DFT results

With r2SCAN meta-GGA, we obtain for NaNiGa<sub>2</sub>Ge [I4mm, #107] a magnetization M of 0.00 μB/atom.
With SevenNet-0 (machine-learned potential), we obtain for Mo2WIr3AlGe2 [Pm] an E<sub>form</sub> of -0.27 eV atom⁻¹.
With HSE06 hybrid DFT, we obtain for Y<sub>4</sub>CoCuS<sub>2</sub> [Amm2, #38] (+3% biaxial strain in the (001) plane) a density of states within about 0.2 eV of the Fermi energy of 0.409 states/eV per atom.
Calculations on RbLiCoO<sub>3</sub> [Cmcm, #63] with HSE06 hybrid DFT yield a max. abs. magnetic moment per Co atom (within atomic spheres) of 2.11 μ_B and a max. abs. magnetic moment per O atom (within atomic spheres) of 0.52 μ_B.
With r2SCAN meta-GGA, we obtain for ScTi2N [Cmmm] a density of states at the Fermi level of 0.88 per eV per atom.
With r2SCAN with independent particles and HSE06's gap, where absorption reaches 1 per μm, we obtain for Li2TiTeO6 [P2/c] (remark: 0.39 eV above the gap) a photon energy at which the absorption coefficient reaches 1 μm⁻¹ of 4.53 eV.
Calculations on Ba<sub>3</sub>Y<sub>4</sub>O<sub>9</sub> [P6<sub>3</sub>22, #182] with a fit to the RPA's screening (on r2SCAN's bands) yield an inverse screening length of 1.35 Å⁻¹.
Calculations on YBiOS2 [Ima2] with r2SCAN meta-GGA (remark: doubtful: the cell and its end members may not have kept one structure) yield a mixing energy relative to Bi<sub>2</sub>OS<sub>2</sub> and Y<sub>2</sub>OS<sub>2</sub> in the Ibam structure of -1.987 meV/atom.
Calculations on Ba<sub>3</sub>SnS<sub>4</sub> [Pm-3m, #221] with r2SCAN+rVV10 yield a distance to the convex hull of 85 meV/atom, a cohesive energy of the solid of 4.71 eV atom⁻¹, a volumetric mass density of 4.45 g/cm3 and a SOC-corrected formation energy of -1.901 eV atom⁻¹.
In the lab, AgGaSe2 (I-42d) shows a highest zone-centre phonon of 252 cm⁻¹ (by infrared spectroscopy). With r2SCAN meta-GGA, we obtain for chalcopyrite AgGaSe<sub>2</sub> [I-42d, #122] (remark: without LO-TO splitting) a highest optical phonon frequency at Γ of 240 cm^-1.
Calculations on RbNpIrO6 [Imma] with r2SCAN meta-GGA yield a NN Ir–O separation of 1.86 Å, a NN Np–O separation of 2.04 Å and a NN Rb–O separation of 3.23 Å.
With r2SCAN meta-GGA, we obtain for Nb<sub>2</sub>IrZn [Pmmm, #47] a D(E<sub>F</sub>) with spin-orbit interaction of 0.56 per eV per atom and a binding energy per atom relative to free atoms (SOC included) of 5.51 eV atom⁻¹.
With GFN1-xTB (tight binding), we obtain for NaAg<sub>4</sub>I<sub>5</sub> [I4/mmm, #139] a V/N of 29.2 Å^3/atom.
Calculations on Ti2PtPdGa2 [P-6m2] (at 16 GPa) with HSE06 hybrid DFT yield a V/N of 13.9 Å^3/atom.
With HSE06 hybrid DFT, we obtain for aluminum at the silicon position paired with phosphorus at the silicon position in ZrSiO<sub>4</sub> [I4<sub>1</sub>/amd, #141] (remark: some electrons of P_Si(-3) may be the host's own) a binding energy of the complex (Fermi level at the host's own trapped electron's level, positive if bound) of -0.46 eV.
Calculations on KRb3Sr4Bi4 [I4mm] (+3.6% biaxial strain in the (001) plane) with DFT (PBEsol) yield a frequency of the lowest Γ-point optical mode (negative values denote imaginary frequencies) of 15.98 cm^-1.